Calculated properties

r²SCAN predicts that Al3 Ho1 in No. 166 has a holmium 5d occupation number per atom of 2.7, a mean energy of the filled holmium 5d states measured from the Fermi level of -2.46 eV, an aluminum 3p occupation number per atom of 2.0 and a mean energy of the filled aluminum 3p states measured from the Fermi level of -3.30 eV.
r²SCAN with HSE06 band edges predicts that B vacancy in Ba3(BO3)As in P63/mmc (in the growth that favours it most) (remark: further charges may be stable) has a defect formation energy with E_F halfway between the VBM and CBM of 4.34 eV.
PET-MAD-S 1.6+D3(BJ) (machine-learned potential) predicts that Ga3 In3 S2 Te4 in No. 8 (remark: without LO-TO splitting) has a highest phonon wavenumber at q = 0 (without LO–TO splitting) of 327 1/cm.
r²SCAN+rVV10 predicts that Br6 K1 La1 Pu1 in No. 163 has a theoretical band gap of 0.53 eV.
G0W0 from r²SCAN (with r²SCAN's spin-orbit coupling added) gives Cs1 Na2 Sb1 Se4 in No. 121 a theoretical G0W0+SOC direct band gap of 3.42 eV and a theoretical G₀W₀+SOC gap difference E_g(direct) − E_g(fundamental) of 0.02 eV.
r²SCAN+rVV10 gives Pm1 Rb3 Sb2 Te6 in No. 12 a splitting of the top two valence bands of 0.15 eV.
r²SCAN predicts that Al1 Ca1 Y2 in No. 71 has an average Ca Bader charge of 1.26 e, an average Y Bader charge of 0.41 e and an average Al Bader charge of -2.08 e.
r²SCAN gives Au2 Cu2 Sb1 Sn1 in No. 107 (+2% biaxial strain parallel to (001)) a min. optical phonon freq. at Γ (imag. as negative) of -33.09 1/cm.
r²SCAN+SOC gives p-type carriers in Cl1 H2 O6 Rb1 Se2 Zn1 in No. 13 (remark: The holes are so heavy that they may hop rather than move in bands, which the calculation assumes) a thermopower at 300 K for a doping level of 1e+18 cm⁻³ of 729 uV/K, a thermopower at 300 K for a doping level of 1e+19 cm⁻³ of 531 uV/K, a thermopower at 300 K for a doping level of 1e+20 cm⁻³ of 336 uV/K and a thermopower at 300 K for a doping level of 1e+21 cm⁻³ of 158 uV/K.
HSE06 predicts that Cd1 Pb6 S1 Te6 in No. 160 (+1.5% biaxial strain parallel to (0001)) has a min. optical phonon freq. at Γ (imag. as negative) of -30.46 1/cm.
r²SCAN gives Co1 V5 in No. 65 an interband contribution to ε_2 at 3 eV of 24 and an interband contribution to ε_2 at 5 eV of 9.0.
GGA-PBEsol gives Ca2MgSi2O7 in P-421m a static ε_r of 12.3. In experiments on it, the static permittivity is 11.7 (in the basal plane, 295 K, capacitance).